DFT results

At the Boltzmann equation in r²SCAN level, Mg4CdSe5 in #156 shows a ratio of κ_L in the most conductive direction to that in the least conductive at 300 K (Boltzmann transport, r²SCAN) of 2.62, a minimum over directions of the lattice thermal conductivity κ_l at 300 K from r2SCAN Boltzmann transport of 4.17 W/mK, an average phonon linewidth-to-frequency ratio at 300 K from the Boltzmann transport equation with r2SCAN of 1.08 % and a BTE-calculated mean phonon thermal conductivity κ_ph at 300 K using the r²SCAN functional of 8.68 W/mK.
According to Boltzmann equation in r²SCAN+rVV10, ZnBeTe2 in #115 has a ratio of κ_L in the most conductive direction to that in the least conductive at 300 K (Boltzmann transport, r²SCAN) of 1.20, a minimum over directions of the lattice thermal conductivity κ_l at 300 K from r2SCAN Boltzmann transport of 18.86 W/mK, a mean relative phonon linewidth at 300 K (dispersion-corrected r2SCAN) of 0.5 % and a BTE-calculated mean phonon thermal conductivity κ_ph at 300 K using the r²SCAN functional of 21.38 W/mK.
According to Boltzmann equation in r²SCAN, YbMg2Bi2 in #164 (remark: without scattering by electrons) has a ratio of κ_L in the most conductive direction to that in the least conductive at 300 K (Boltzmann transport, r²SCAN) of 1.34, a minimum over directions of the lattice thermal conductivity κ_l at 300 K from r2SCAN Boltzmann transport of 3.41 W/mK and a BTE-calculated mean phonon thermal conductivity κ_ph at 300 K using the r²SCAN functional of 3.80 W/mK. In the lab, it shows a thermal conductivity of 2.8 W/(m K) (polycrystal, 95% dense, 295 K, less the electrons' part, laser flash).
At the Boltzmann equation in r²SCAN level, ScAl7N8 in #8 shows a ratio of κ_L in the most conductive direction to that in the least conductive at 300 K (Boltzmann transport, r²SCAN) of 1.07, a minimum over directions of the lattice thermal conductivity κ_l at 300 K from r2SCAN Boltzmann transport of 98.10 W/mK, an average phonon linewidth-to-frequency ratio at 300 K from the Boltzmann transport equation with r2SCAN of 0.25 %, a BTE-calculated mean phonon thermal conductivity κ_ph at 300 K using the r²SCAN functional of 102.53 W/mK and a r2SCAN orientationally averaged lattice thermal conductivity κ_lat for 20 nm grains at 300 K of 17.1 W/mK.
According to Boltzmann equation in r²SCAN, CuSi2P3 in #9 has a ratio of κ_L in the most conductive direction to that in the least conductive at 300 K (Boltzmann transport, r²SCAN) of 1.17, a minimum over directions of the lattice thermal conductivity κ_l at 300 K from r2SCAN Boltzmann transport of 22.62 W/mK, an average phonon linewidth-to-frequency ratio at 300 K from the Boltzmann transport equation with r2SCAN of 0.64 % and a r2SCAN direction-averaged lattice thermal conductivity κ_L at 300 K of 24.58 W/mK.
According to Boltzmann equation in r²SCAN, NaCa3RuO6 in #167 (remark: without scattering by spins) has a ratio of κ_L in the most conductive direction to that in the least conductive at 300 K (Boltzmann transport, r²SCAN) of 1.26, a minimum over directions of the lattice thermal conductivity κ_l at 300 K from r2SCAN Boltzmann transport of 4.33 W/mK and a r2SCAN direction-averaged lattice thermal conductivity κ_L at 300 K of 4.71 W/mK.